{"compound": "Co1 Zn1 Zr1", "space_group": "Cmcm, no. 63", "system": "+1.6% uniaxial strain parallel to [001]", "method": "GGA-PBEsol", "lowest zone-center optical phonon frequency (negative if imaginary) [cm-1]": 131.4}
{"compound": "Bi1 Li2 Pu1 S4", "space_group": "P2/m, no. 10", "method": "r2SCAN meta-GGA", "energy offset ΔE to the next same-spin valence band [eV]": 0.00}
{"compound": "ZrSe2", "space_group": "R-3m", "lab value": "ZrSe2 (P-3m1): smallest direct gap 1.61 eV", "method": "rev-vdW-DF2", "remark": "doubtful: the gap is so narrow that the bands may be crossed or inverted", "theoretical smallest direct gap [eV]": 1.021}
{"compound": "BaSrRhO3", "space_group": "C2/m", "method": "r2SCAN meta-GGA", "magnetization [T]": 0.12, "spin polarization P at the Fermi energy [%]": -78}
{"compound": "rhombohedral BiAlO3", "space_group": "R3c", "method": "r2SCAN meta-GGA", "largest squared electromechanical coupling factor for thickness-shear vibration [%]": 48.4, "maximum e31,f [C/m2]": 6.40, "highest figure of merit for piezoelectric energy harvesting [GPa]": 45.1}
{"compound": "Pd2 Sr3", "space_group": "P4/mbm, no. 127", "method": "r2SCAN meta-GGA", "spectral width of the hyperbolic regime [eV]": 0.00, "mean ε2 over 800–2500 nm (interband only, no Drude term)": 31}
{"compound": "K2TiS3", "space_group": "C2/c", "method": "r2SCAN with spin–orbit coupling", "intrinsic electrical conductivity divided by the relaxation time at 900 K [×10¹⁸ per Ω m s]": 0.0022}
{"compound": "rock-salt scandium monobismuthide", "method": "r2SCAN+rVV10", "density of states at the Fermi level with spin-orbit coupling [per eV per atom]": 0.19}
{"compound": "Ir1 Pd2 S2", "space_group": "Ibam, no. 72", "method": "r2SCAN meta-GGA", "N(EF) [per eV per atom]": 0.35}
{"compound": "O4 Sn1 V1", "space_group": "I41md, no. 109", "system": "temperature: 300 K", "method": "r2SCAN+U", "third-order anharmonic force in classically sampled thermal configurations as a percent of the harmonic force": 13, "100 × τ_4ph⁻¹/τ_total⁻¹ for heat-carrying modes": 13, "percentage of lattice thermal conductivity from wave-like tunnelling": 15}
{"compound": "a-(ZnO)0.468(SnO2)0.363(Al2O3)0.111(Ga2O3)0.058", "method": "r2SCAN+rVV10", "remark": "a learned potential made the glass; this method failed its lab check; its conductivities tend to be low", "κ at 300 K in the Allen-Feldman model [W m⁻¹ K⁻¹]": 0.813, "coefficient of thermal diffusivity at 300 K [mm²/s]": 0.315}
{"compound": "Ge1 Ti1", "space_group": "Immm, no. 71", "method": "HSE03", "theoretical Eg [eV]": 0.00}
{"compound": "Cr1 Ge3 Ni12", "space_group": "P4/mmm, no. 123", "method": "r2SCAN meta-GGA", "unscreened plasma frequency [eV]": 1.88, "rms electron group velocity at EF [×10⁵ m/s]": 1.54, "ρ0λ product [×10⁻¹⁶ Ω m²]": 24.6, "ωp,min [eV]": 1.43, "maximum Drude plasma frequency [eV]": 2.07, "product of bulk resistivity and mean free path (ρ0λ) along the optimal axis [×10⁻¹⁶ Ω m²]": 20.7}
{"compound": "Ge1 O8 P2 Sr1", "space_group": "C2/m, no. 12", "system": "+2.4% biaxial (001) strain at constant perpendicular cell length", "method": "DD-r2SCANH", "onset of the high-absorption region (α ≥ 10/μm) [eV]": 9.166, "reflectance (589 nm) [%]": 4.769, "n(589 nm)": 1.559, "extinction coefficient κ (λ = 589 nm)": 0.000, "n(193 nm)": 1.648, "extinction coefficient κ (λ = 193 nm)": 0.000}
{"compound": "Sr3Ag3Zn", "space_group": "C2/m", "method": "r2SCAN meta-GGA", "resistivity × MFP, worst axis [×10⁻¹⁶ Ω m²]": 38.2}
{"compound": "YRh2GaSi", "space_group": "P4/nmm", "system": "(100) surface, 6.1 Å film", "method": "GGA-PBEsol", "work function [eV]": 4.21}